1. Rb2NaMnF6 (I4/mmm): r2SCAN+U volume 15.0 Å³/atom [experiment: volume = 15.15 Å³/atom (diffraction)]
2. CuCo3 (P-6m2), -0.8% biaxial strain parallel to (0001): MEAM (force field) energy relative to the unstrained cell 1.589 meV/atom, mean in-plane stress, positive in tension -2.833 GPa
3. P42/mbc PdSe(001)/P-4m2 InGaAs2(001) [zincblende (100)] interface: r2SCAN+rVV10 with HSE06 band edges valence offset (film less substrate) -0.47 eV
4. FeCr4V5 (P4/mmm): r²SCAN absorption of a small sphere in water (400 to 700 nm) 7.4 μm²/μm³, absorption of a small sphere in water (700 to 1350 nm) 5.3 μm²/μm³
5. Pd2Y3Si4 (C2/m): r²SCAN permittivity at 633 nm (ε1) -2.3, permittivity at 633 nm (ε2) 13
6. CsPa2Br8 (P-1): r2SCAN+rVV10 energy above hull 98 meV/atom, cohesive energy 4.08 eV/atom, density 4.68 g/cm³, formation energy with spin-orbit coupling -1.676 eV/atom
7. Ni4ZrSc2Si4 (Immm): r²SCAN absorption of a small sphere in water (400 to 700 nm) 15 μm²/μm³, absorption of a small sphere in water (700 to 1350 nm) 5.0 μm²/μm³
8. EuZn2Ge2 (P4/nmm): GGA-PBEsol current weighted mean free path at 300 K 11 nm, size of the currents spin polarisation 0.0 %
9. BaZn2O3 (Immm), holes: HSE06 + spin-orbit coupling Seebeck coefficient at 900 K (doping 1e+18 per cm³) 742 μV/K, Seebeck coefficient at 900 K (doping 1e+19 per cm³) 543 μV/K, Seebeck coefficient at 900 K (doping 1e+20 per cm³) 346 μV/K, Seebeck coefficient at 900 K (doping 1e+21 per cm³) 159 μV/K
10. PdAsS (P213): r²SCAN quadrupole coupling size (S) 12.1 MHz, highest NQR line (S) 6.05 MHz
11. ZnSr2O3 (Pnma), free carriers (electrons): HSE06 + spin-orbit coupling Seebeck coefficient at 900 K (doping 1e+18 per cm³) -500 μV/K, Seebeck coefficient at 900 K (doping 1e+19 per cm³) -304 μV/K, Seebeck coefficient at 900 K (doping 1e+20 per cm³) -129 μV/K
12. BaAg2Ga5 (Immm): r²SCAN states at the Fermi level 0.33 per eV per atom